DFT results

At the r²SCAN level, WGe2 on β-Ga2O3(001) shows an energy per unit interface area of 1.70 J/m².
At the r2SCAN+rVV10 with HSE06 band edges level, Li_Sr in ZnSr2P2 (space group #36) (4a site, fractional coordinates 0, 0.03, 0, growth limit where the defect forms most readily) shows a defect formation energy at mid-gap of 0.63 eV.
At the r²SCAN level, Ga2Au3Ag2 (space group #12) shows a mean Bader atomic volume of silver of 17.4 Å^3, a mean Bader atomic volume of gold of 20.2 Å^3 and a mean Bader atomic volume of gallium of 13.3 Å^3.
According to GGA-PBEsol, Zn2Cd2Mg2Se3S3 (space group #1) has a low-frequency dielectric constant of 9.
At the r2SCAN+U level, GaMnMgO4 (space group #91) shows an electric field gradient (EFG) Vzz at magnesium nuclei of 1.80 ×10²¹ V/m², a quadrupole asymmetry parameter for magnesium of 0.15, a size of the Mg NMR quadrupolar coupling CQ of 8.68 MHz, a highest Mg NQR frequency of 2.59 MHz, an electric field gradient (EFG) Vzz at manganese nuclei of -4.47 ×10²¹ V/m² and a quadrupole asymmetry parameter for manganese of 0.30.
According to N12, AgZrHf (space group #107) (remark: without LO-TO splitting) has a top zone-centre optical mode of 183 cm⁻¹.
At the HSE06 level, Si3CGe2 (space group #119) (-1.2% uniaxial deformation along [110]) shows a strain energy Es of 1.170 meV/atom and a uniaxial stress σ (positive in tension) of -1.814 GPa.
According to GGA-PBEsol, Bi_Te in ordered GeSe0.5Te0.5 (space group #160) (on 1 of 7 sublattice sites) (remark: doubtful: it relaxed to a cell whose proportions differ from the given one's by over 8%) has a substitution energy of 1.1 eV.
At the r²SCAN level, Y2Co2SnSiC (space group Cm) shows a bulk modulus of 111 GPa.
According to OFR2, W2N3I3 (space group Pm) (remark: doubtful) has a N(E) within ~0.2 eV of EF of 0.319 states/eV per atom.
According to LAK, Al6PSb5 (space group #47) (under 3 GPa pressure) has a N(E) within ~0.4 eV of EF of 0.418 states/eV per atom.
According to GGA-PBEsol, MoY6O12 (space group #148) has a cell volume per atom of 13 Å3/atom.
At the PBEsol+U+SOC level, I_i[0] in FeSrO6I (space group #149) (27-atom host supercell) (remark: not the ground state) shows a net spin magnetisation per cell of 13.99 μB, a largest single-site spin moment (m_max) of 4.238 μB and a largest orbital moment magnitude on any atom of 0.072 μB.
According to CHGNet 0.3.0 (machine-learned potential), cadmium selenide (space group #225) (under 0.5 GPa pressure) has a cell volume per atom of 24 Å3/atom. As measured, CdSe (P63mc) at ambient pressure has a volume of 28.05 Å³/atom (diffraction).
According to r2SCAN+rVV10, PtCsO2 (space group #63) has a bulk modulus of 34 GPa.
According to r²SCAN, Ni7GaAs2Te2 (space group I4/mmm) has a nickel 3d occupation number per atom of 8.9, a band center ε_3d − EF of occupied Ni states of -2.06 eV, a gallium 4s occupation number per atom of 1.3, a band center ε_4s − EF of occupied Ga states of -7.60 eV, a gallium 4p occupation number per atom of 2.6 and a band center ε_4p − EF of occupied Ga states of -4.08 eV.
According to r2SCAN+rVV10, BiTlLi2Br6 (space group #148) has a bandgap pressure coefficient αP of -209 meV/GPa, a calculated volumetric deformation potential of the energy gap of 3.29 eV, a calculated derivative of the smallest direct gap with respect to ln V of 2.72 eV and a B of 15.7 GPa.
At the r²SCAN level, NaLi2RuF6 (space group R3) shows a magnetic moment per atom of 0.1 μB per atom.
At the HSE06 level, hexagonal WSi2 (space group P6222) (-1% uniaxial strain along [1-100]) shows a calculated band gap of 0.5 eV. Experimentally, WSi2 (hexagonal, P6222) has a band gap of 0.4 eV (film, resistivity vs temperature).
At the HSE06 level, VLiI3 (space group #194) (remark: not the ground state) shows a crystallographic density Dx of 3.904 g/cm³, an average nearest-neighbor distance ⟨dNN⟩ of 3.062 angstrom, an a-axis lattice constant of 7.878 angstrom, a cell parameter along the c axis of 6.943 angstrom and an average Li-site bond length (12 nearest neighbors) of 4.051 angstrom.
At the r2SCAN+rVV10 level, α-SrUO4(01-12) covered by hexagonal Si3N4(0001) shows a W_sep of 2.70 J/m², a shortest interfacial contact distance of 1.66 angstrom and an interface dipole barrier of 1.96 eV.
At the r²SCAN level, Cu2TaTiSi4 (space group #99) shows a maximum ρλ over the transport axes of 104 ×10⁻¹⁶ Ω m².
According to r²SCAN, NpCdBiO6 (space group #163) has a calculated smallest direct gap of 0.56 eV and a calculated band gap with SOC of 0.37 eV.
At the r2SCAN+U level, 4H-Mn2SrBaO6 shows a vibrational free energy F_vib at T = 50 K of 63 meV/atom, a vibrational free energy F_vib at T = 100 K of 62 meV/atom, a vibrational free energy F_vib at T = 200 K of 52 meV/atom, a vibrational free energy F_vib at T = 298 K of 34 meV/atom, a vibrational free energy F_vib at T = 600 K of -55 meV/atom and a vibrational free energy F_vib at T = 1000 K of -230 meV/atom.
At the TASK level, CdFe2Y3 (space group #123) shows a magnetic moment per atom of 0.6 μB per atom.
According to rVV10, C7H6ClNO4S (space group #2) (-1% uniaxial deformation along [001]) has a cell parameter along the c axis of 8.547 angstrom, an average nearest-neighbor distance ⟨dNN⟩ of 1.248 angstrom, a minimum first-shell coordination distance d_min of H of 1.088 angstrom and a longest center-to-vertex distance in the H coordination polyhedron of 1.099 angstrom. Experimentally, C7H6ClNO4S (P-1) has a = 6.975, b = 8.231, c = 8.789 Å (298 K, on the paper's own axes).
At the r²SCAN level, the Si(001)–GdSi2 interface, with interfacial B shows an energy per unit interface area of 0.80 J/m².
According to r2SCAN with spin–orbit coupling, CuAg2SbS4 (space group #121) (remark: The undoped crystal's own electrons and holes change the coefficient by 10 μV/K or more up to 10¹⁹ per cm³ at 300 K, up to 10²⁰ at 600 K and up to 10²⁰ at 900 K, and the second set's often at heavier doping and lower temperature too. Those values, of which some even have their sign reversed, hang on the gap, and on giving electrons and holes the same relaxation time. r2SCAN usually makes a gap too narrow. HSE06 gives these bands a gap of 0.68 eV) has a ratio of electrical conductivity to relaxation time at 300 K without doping of 0.47 ×10¹⁸ per Ω m s, a ratio of electrical conductivity to relaxation time at 600 K without doping of 1.6 ×10¹⁸ per Ω m s and a ratio of electrical conductivity to relaxation time at 900 K without doping of 3.9 ×10¹⁸ per Ω m s.
At the GGA-PBEsol level, Co2V3Zr (space group #42) (remark: doubtful: the cell and its end members may not have kept one structure) shows a mixing energy relative to V2Co and Zr2Co in the I4/mcm structure of 78.74 meV/atom.
According to HSE06, the (Ge_Al + Si_Al) complex in α-alumina (space group #167) has a complex binding energy (positive if bound) for Ge_Al[+1] + Si_Al[+1] → (Ge_Al-Si_Al)[+2] of -0.42 eV, a complex binding energy (positive if bound) for Ge_Al[−1] + Si_Al[+1] → (Ge_Al-Si_Al)[0] of 0.57 eV and a complex binding energy (positive if bound) for Ge_Al[−1] + Si_Al[−1] → (Ge_Al-Si_Al)[−2] of 1.34 eV.
According to r²SCAN, AuAg2Sr3 (space group #65) has a lightness (L*) of 71, an a* coordinate in CIELAB color space of 1, a colour coordinate b* of -9 and a C* (CIELAB color) of 9.
At the r2SCAN with spin–orbit coupling level, ReClF3 (space group #2) shows a band gap Eg including spin-orbit coupling (r2SCAN) of 1.42 eV.